Computed values

monoclinic Sc$_2$TiTe$_4$ (#12) / r2SCAN+rVV10 / elastic constant C$_{11}$: 99.5 GPa / elastic constant C$_{12}$: 33.3 GPa / elastic constant C$_{13}$: 15.7 GPa / elastic constant C$_{22}$: 88.9 GPa / elastic constant C$_{23}$: 26.3 GPa / elastic constant C$_{33}$: 101 GPa
orthorhombic NbV$_2$MoTe$_8$ (#25) / r2SCAN+rVV10 / niobium 4d density of states at the Fermi energy per eV per niobium atom: 0.88 / vanadium 3d density of states at the Fermi energy per eV per vanadium atom: 0.27 / molybdenum 4d density of states at the Fermi energy per eV per molybdenum atom: 0.72 / tellurium 5s density of states at the Fermi energy per eV per tellurium atom: 0.006 / tellurium 5p density of states at the Fermi energy per eV per tellurium atom: 0.15
triclinic C$_3$H$_8$Cl$_5$N$_2$NaO$_2$Os (#2) / r2SCAN+rVV10 / V/N: 13.2 A^3/atom; vs experimental value: volume = 13.57 Å³/atom (100 K, diffraction)
monoclinic Nd$_3$Tb(PO$_4$)$_4$ (#8) / DFT-r2SCAN / hole effective mass along the b axis: 2.8 m₀ / m$_h$* along [10$\bar{1}$]: 3.2 m₀ / m$_h$* along [101]: 8.9 m₀
tetragonal Li$_4$Pt$_2$PbSn (#115) / DFT-r2SCAN / computed band gap: 0.00 eV
orthorhombic SnS (stannous sulfide) (#63), p-type conduction / r2SCAN + spin-orbit coupling (remark: The undoped crystal's own electrons and holes change the coefficient by 10 μV/K or more up to 10¹⁹ per cm³ at 900 K, and the second set's often at heavier doping and lower temperature too. Those values hang on the gap, and on giving electrons and holes the same relaxation time. r2SCAN usually makes a gap too narrow. HSE06 gives these bands a gap of 1.31 eV) / Seebeck coefficient at 900 K and a carrier concentration of 1e+18 cm⁻³: 220 uV/K / Seebeck coefficient at 900 K and a carrier concentration of 1e+19 cm⁻³: 501 uV/K / Seebeck coefficient at 900 K and a carrier concentration of 1e+20 cm⁻³: 313 uV/K / Seebeck coefficient at 900 K and a carrier concentration of 1e+21 cm⁻³: 125 uV/K
trigonal YMgPt$_2$Ga$_2$ (#164) / DFT-r2SCAN / rigidity modulus: 38.4 GPa / elastic modulus: 103 GPa / Poisson's ratio: 0.35 / density: 9.79 g/cm³ / bulk modulus of elasticity: 103 GPa / universal anisotropy factor A$_U$: 0.71
Sr2PBr (I41/amd) / optB88-vdW / V/N: 31.5 A^3/atom